DFT results

Y3Sb (space group P42/n, no. 86) / r²SCAN+rVV10 / energy above the hull (EAH): 11 meV atom⁻¹ / cohesive energy (E_coh): 4.69 eV per atom / DOS at EF: 0.74 per eV per atom / bare Sommerfeld coefficient: 7.04 mJ/(mol K²) / mass density: 5.43 g cm⁻³ / formation energy per atom including spin-orbit coupling: -0.733 eV per atom
Ti3Ga2Al (space group C2/c, no. 15) / DFT (r2SCAN) / energy above the hull (EAH): 45 meV atom⁻¹ / cohesive energy (E_coh): 4.35 eV per atom / DOS at EF: 0.42 per eV per atom / bare Sommerfeld coefficient: 5.94 mJ/(mol K²) / mass density: 5.43 g cm⁻³
UNp2Pu3N6 (space group C2/m, no. 12) / DFT (r2SCAN) / energy above the hull (EAH): 0.0 meV atom⁻¹ / cohesive energy (E_coh): 5.98 eV per atom / DOS at EF: 0.63 per eV per atom / bare Sommerfeld coefficient: 17.8 mJ/(mol K²) / mass density: 13.97 g cm⁻³ / formation energy per atom including spin-orbit coupling: -1.613 eV per atom
Sr2RhZn4Ga3 (space group P-4m2, no. 115) / DFT (r2SCAN) / energy above the hull (EAH): 88 meV atom⁻¹ / cohesive energy (E_coh): 2.73 eV per atom / DOS at EF: 0.38 per eV per atom / bare Sommerfeld coefficient: 8.9 mJ/(mol K²) / mass density: 6.31 g cm⁻³
Sc2V4Cu3C3 (space group C2/c) / DFT (r2SCAN) / energy above the hull (EAH): 42 meV atom⁻¹ / cohesive energy (E_coh): 5.55 eV per atom / DOS at EF: 0.76 per eV per atom / bare Sommerfeld coefficient: 21.6 mJ/(mol K²) / mass density: 5.85 g cm⁻³
Pd12Au6In (space group R-3, no. 148) / DFT (r2SCAN) / energy above the hull (EAH): 4 meV atom⁻¹ / cohesive energy (E_coh): 3.98 eV per atom / DOS at EF: 0.76 per eV per atom / bare Sommerfeld coefficient: 34.0 mJ/(mol K²) / mass density: 14.13 g cm⁻³ / formation energy per atom including spin-orbit coupling: -0.186 eV per atom
NbIrZn2 (space group Pmmn, no. 59) / DFT (r2SCAN) / energy above the hull (EAH): 19 meV atom⁻¹ / cohesive energy (E_coh): 4.49 eV per atom / DOS at EF: 0.25 per eV per atom / bare Sommerfeld coefficient: 2.40 mJ/(mol K²) / mass density: 11.34 g cm⁻³ / formation energy per atom including spin-orbit coupling: -0.366 eV per atom
Sr2RhPt3Bi4 (space group P-4m2, no. 115) / r²SCAN+rVV10 / energy above the hull (EAH): 72 meV atom⁻¹ / cohesive energy (E_coh): 4.38 eV per atom / DOS at EF: 0.58 per eV per atom / bare Sommerfeld coefficient: 13.6 mJ/(mol K²) / mass density: 11.31 g cm⁻³ / formation energy per atom including spin-orbit coupling: -0.475 eV per atom
ScNb2Rh9 (space group P4/mmm, no. 123) / DFT (r2SCAN) / energy above the hull (EAH): 5 meV atom⁻¹ / cohesive energy (E_coh): 6.09 eV per atom / DOS at EF: 0.62 per eV per atom / bare Sommerfeld coefficient: 17.4 mJ/(mol K²) / mass density: 10.98 g cm⁻³
Ba2TiRuO6 (space group Fm-3m) / DFT (r2SCAN) / energy above the hull (EAH): 8 meV atom⁻¹ / cohesive energy (E_coh): 5.94 eV per atom / DOS at EF: 0.21 per eV per atom / bare Sommerfeld coefficient: 4.9 mJ/(mol K²) / mass density: 6.76 g cm⁻³
MgMnV(PO4)2F2 (space group P-1) / DFT (r2SCAN) / energy above the hull (EAH): 44 meV atom⁻¹ / cohesive energy (E_coh): 5.39 eV per atom / DOS at EF: 0.19 per eV per atom / bare Sommerfeld coefficient: 6.8 mJ/(mol K²) / mass density: 3.39 g cm⁻³
YPd4Sn6 (space group I-42m, no. 121) / DFT (r2SCAN) / energy above the hull (EAH): 101 meV atom⁻¹ / cohesive energy (E_coh): 4.09 eV per atom / DOS at EF: 0.48 per eV per atom / bare Sommerfeld coefficient: 12.5 mJ/(mol K²) / mass density: 8.21 g cm⁻³ / formation energy per atom including spin-orbit coupling: -0.442 eV per atom
Y3Pd12Al (space group P4/mmm, no. 123) / DFT (r2SCAN) / energy above the hull (EAH): 19 meV atom⁻¹ / cohesive energy (E_coh): 4.88 eV per atom / DOS at EF: 0.54 per eV per atom / bare Sommerfeld coefficient: 20.5 mJ/(mol K²) / mass density: 9.87 g cm⁻³
La6AsTe5 (space group C2/m, no. 12) / r²SCAN+rVV10 / energy above the hull (EAH): 0.0 meV atom⁻¹ / cohesive energy (E_coh): 5.28 eV per atom / DOS at EF: 0.55 per eV per atom / bare Sommerfeld coefficient: 15.7 mJ/(mol K²) / mass density: 6.48 g cm⁻³ / formation energy per atom including spin-orbit coupling: -1.861 eV per atom
ZrIr4Sn6 (space group I-42m, no. 121) / DFT (r2SCAN) / energy above the hull (EAH): 147 meV atom⁻¹ / cohesive energy (E_coh): 5.19 eV per atom / DOS at EF: 0.35 per eV per atom / bare Sommerfeld coefficient: 9.0 mJ/(mol K²) / mass density: 11.25 g cm⁻³ / formation energy per atom including spin-orbit coupling: -0.288 eV per atom
ZrNiRhAu (space group Pmmm, no. 47) / DFT (r2SCAN) / energy above the hull (EAH): 21 meV atom⁻¹ / cohesive energy (E_coh): 5.40 eV per atom / DOS at EF: 0.15 per eV per atom / bare Sommerfeld coefficient: 1.40 mJ/(mol K²) / mass density: 12.21 g cm⁻³ / formation energy per atom including spin-orbit coupling: -0.623 eV per atom
BaZnP (space group C2/m, no. 12) / r²SCAN+rVV10 / energy above the hull (EAH): 96 meV atom⁻¹ / cohesive energy (E_coh): 3.34 eV per atom / DOS at EF: 0.14 per eV per atom / bare Sommerfeld coefficient: 0.99 mJ/(mol K²) / mass density: 4.75 g cm⁻³
CuZn5 (space group Cm, no. 8) / DFT (r2SCAN) / energy above the hull (EAH): 5 meV atom⁻¹ / cohesive energy (E_coh): 1.93 eV per atom / DOS at EF: 0.18 per eV per atom / bare Sommerfeld coefficient: 2.52 mJ/(mol K²) / mass density: 8.04 g cm⁻³
Ti2Co2Ir2ZnIn (space group P-4m2, no. 115) / DFT (r2SCAN) / energy above the hull (EAH): 18 meV atom⁻¹ / cohesive energy (E_coh): 5.13 eV per atom / DOS at EF: 0.30 per eV per atom / bare Sommerfeld coefficient: 5.60 mJ/(mol K²) / mass density: 11.37 g cm⁻³ / formation energy per atom including spin-orbit coupling: -0.508 eV per atom
Sc4Cu3Zn (space group Pmmm, no. 47) / DFT (r2SCAN) / energy above the hull (EAH): 5 meV atom⁻¹ / cohesive energy (E_coh): 3.96 eV per atom / DOS at EF: 0.66 per eV per atom / bare Sommerfeld coefficient: 12.40 mJ/(mol K²) / mass density: 5.22 g cm⁻³
Ba6Rh2Ag (space group P-31m, no. 162) / DFT (r2SCAN) / energy above the hull (EAH): 21 meV atom⁻¹ / cohesive energy (E_coh): 3.10 eV per atom / DOS at EF: 0.64 per eV per atom / bare Sommerfeld coefficient: 13.68 mJ/(mol K²) / mass density: 4.68 g cm⁻³
Sc4Sn2C (space group I4/mmm, no. 139) / DFT (r2SCAN) / energy above the hull (EAH): 0.0 meV atom⁻¹ / cohesive energy (E_coh): 5.18 eV per atom / DOS at EF: 0.07 per eV per atom / bare Sommerfeld coefficient: 1.12 mJ/(mol K²) / mass density: 4.81 g cm⁻³ / formation energy per atom including spin-orbit coupling: -0.856 eV per atom
Tm3Co4Ge13 (space group Pm-3n, no. 223) / DFT (r2SCAN) / energy above the hull (EAH): 66 meV atom⁻¹ / DOS at EF: 0.29 per eV per atom / bare Sommerfeld coefficient: 13.8 mJ/(mol K²) / mass density: 8.59 g cm⁻³
SrAl2Ge2 (space group Pnma, no. 62) / DFT (r2SCAN) / energy above the hull (EAH): 44 meV atom⁻¹ / cohesive energy (E_coh): 3.79 eV per atom / DOS at EF: 0.04 per eV per atom / bare Sommerfeld coefficient: 0.50 mJ/(mol K²) / mass density: 4.17 g cm⁻³
La2Pt3Sb (space group Fmmm, no. 69) / DFT (r2SCAN) / energy above the hull (EAH): 83 meV atom⁻¹ / cohesive energy (E_coh): 5.74 eV per atom / DOS at EF: 0.22 per eV per atom / bare Sommerfeld coefficient: 3.12 mJ/(mol K²) / mass density: 11.2 g cm⁻³ / formation energy per atom including spin-orbit coupling: -1.139 eV per atom
SrCa14Mg (space group P4/mmm, no. 123) / DFT (r2SCAN) / energy above the hull (EAH): 32 meV atom⁻¹ / cohesive energy (E_coh): 2.02 eV per atom / DOS at EF: 1.11 per eV per atom / bare Sommerfeld coefficient: 41.9 mJ/(mol K²) / mass density: 1.65 g cm⁻³
Ca2Pt5Ag5 (space group Pmmm) / DFT (r2SCAN) / energy above the hull (EAH): 161 meV atom⁻¹ / cohesive energy (E_coh): 4.29 eV per atom / DOS at EF: 0.32 per eV per atom / bare Sommerfeld coefficient: 9.1 mJ/(mol K²) / mass density: 11.47 g cm⁻³ / formation energy per atom including spin-orbit coupling: -0.359 eV per atom
CoNi3Cu (space group R3m, no. 160) / DFT (r2SCAN) / energy above the hull (EAH): 32 meV atom⁻¹ / cohesive energy (E_coh): 4.49 eV per atom / DOS at EF: 0.89 per eV per atom / bare Sommerfeld coefficient: 10.50 mJ/(mol K²) / mass density: 9.28 g cm⁻³
Th5Sn3 (space group P63/mcm, no. 193) / DFT (r2SCAN) / energy above the hull (EAH): 10 meV atom⁻¹ / cohesive energy (E_coh): 5.49 eV per atom / DOS at EF: 0.55 per eV per atom / bare Sommerfeld coefficient: 10.40 mJ/(mol K²) / mass density: 10.06 g cm⁻³ / formation energy per atom including spin-orbit coupling: -0.568 eV per atom [measured: formation enthalpy -0.6612 eV/atom (298 K, direct synthesis calorimetry)]
MoCr2 (space group Fd-3m, no. 227) / DFT (r2SCAN) / energy above the hull (EAH): 305 meV atom⁻¹ / cohesive energy (E_coh): 3.90 eV per atom / DOS at EF: 1.38 per eV per atom / bare Sommerfeld coefficient: 9.75 mJ/(mol K²) / mass density: 8.57 g cm⁻³
La3Ni7Cu2 (space group R-3m, no. 166) / DFT (r2SCAN) / energy above the hull (EAH): 2 meV atom⁻¹ / cohesive energy (E_coh): 4.60 eV per atom / DOS at EF: 0.61 per eV per atom / bare Sommerfeld coefficient: 17.2 mJ/(mol K²) / mass density: 8.62 g cm⁻³
MgAu3Ga (space group Pmmn, no. 59) / DFT (r2SCAN) / energy above the hull (EAH): 66 meV atom⁻¹ / cohesive energy (E_coh): 3.28 eV per atom / DOS at EF: 0.32 per eV per atom / bare Sommerfeld coefficient: 3.80 mJ/(mol K²) / mass density: 12.47 g cm⁻³ / formation energy per atom including spin-orbit coupling: -0.327 eV per atom